First-principles data

When hole carriers in tetragonal Ba2HfO4 in I4/mmm, No. 139 is calculated with r²SCAN+SOC, the Seebeck coefficient at 600 K and a carrier concentration of 1e+18 cm⁻³ is 776 μV K⁻¹, the Seebeck coefficient at 600 K and a carrier concentration of 1e+19 cm⁻³ is 577 μV K⁻¹, the Seebeck coefficient at 600 K and a carrier concentration of 1e+20 cm⁻³ is 380 μV K⁻¹ and the Seebeck coefficient at 600 K and a carrier concentration of 1e+21 cm⁻³ is 188 μV K⁻¹.
We ran r²SCAN on orthorhombic Sm2SiO4Te in Pbcm, No. 57 and found that its G-modulus is 59.0 GPa, its Young's modulus E is 152 GPa, its ν is 0.29, its ρ is 6.98 g/cm3, its bulk modulus under hydrostatic loading is 119 GPa and its universal anisotropy factor AU is 0.06. In the lab, Sm2SiO4Te (orthorhombic) shows a density of 7.096 g/cm³ (single crystal, 115 K, calculated from X-ray cell).
When tetragonal Co5SiB2 in I4/mcm, No. 140 is calculated with r²SCAN, the real permittivity ε′ at 633 nm is 0.67 and the imaginary part of the relative permittivity at 633 nm is 21.
We ran r²SCAN on tetragonal YScCu2As4 in P4mm, No. 99 and found that its principal component of the electric field gradient at the copper site is 1.08 ×10²¹ V/m², its ηQ(Cu) is 0.51, its absolute value of eQV_zz/h at the copper nucleus is 5.72 MHz and its highest ν_NQR(Cu) is 2.98 MHz.
When tetragonal CaZn11 in I4_1/amd, No. 141 is calculated with r²SCAN, the n(Zn 3d) per atom summed over filled states is 10 and the EF-referenced center of mass of the occupied Zn 3d partial DOS is -7.90 eV.
When rhombohedral IrCo4Ni2 in R3m, No. 160 is calculated with PET-OMat-S (machine-learned potential), the formation energy per atom is 0.06 eV/atom.
We ran r²SCAN+rVV10 on monoclinic C10H13N3O3 in P2_1, No. 4 and found that its me* is 7.70 m_e.
We ran r²SCAN on orthorhombic KNaMgH4 in Cmcm, No. 63 and found that its principal component of the electric field gradient at the potassium site is -0.44 ×10²¹ V/m², its ηQ(K) is 0.62, its absolute value of eQV_zz/h at the potassium nucleus is 0.648 MHz, its highest ν_NQR(K) is 0.344 MHz, its principal component of the electric field gradient at the sodium site is -0.22 ×10²¹ V/m² and its ηQ(Na) is 0.08.
When monoclinic Na2AgCeBr6 in C2, No. 5 is calculated with r²SCAN+U, the n(Ag 4d) per atom summed over filled states is 9.9, the occupied Ag 4d band centre relative to the VBM is -2.43 eV, the n(Ce 5d) per atom summed over filled states is 1.6, the n(Ce 4f) per atom summed over filled states is 1.2, the occupied Ce 4f band centre relative to the VBM is -0.12 eV and the n(Br 4p) per atom summed over filled states is 5.5.
We ran r²SCAN on rhombohedral CaMgAu2 in R-3m, No. 166 and found that its G-modulus is 23.4 GPa, its Young's modulus E is 60.4 GPa, its ν is 0.29, its ρ is 8.62 g/cm3, its bulk modulus under hydrostatic loading is 40.7 GPa and its universal anisotropy factor AU is 1.0.
We ran r²SCAN on CdP2 in Pna21 and found that its lowest zone-center optical phonon frequency (negative if imaginary) is 57.28 cm⁻¹, its direction-averaged optical dielectric constant is 8.754 and its long-wavelength index of refraction (isotropic average) is 2.959. In the lab, CdP2 (P43212) shows a refractive index of 3.422 (single crystal, at 632.8 nm, in the basal plane, 293 K). In the lab, CdP2 (tetragonal) shows an electronic permittivity of 8.1 (single crystal, in the basal plane, 300 K, infrared reflectivity oscillator fit).
We ran HSE06 on monoclinic Tl3UNp2S6 in C2/m, No. 12 and found that its calculated bandgap energy is 1.08 eV.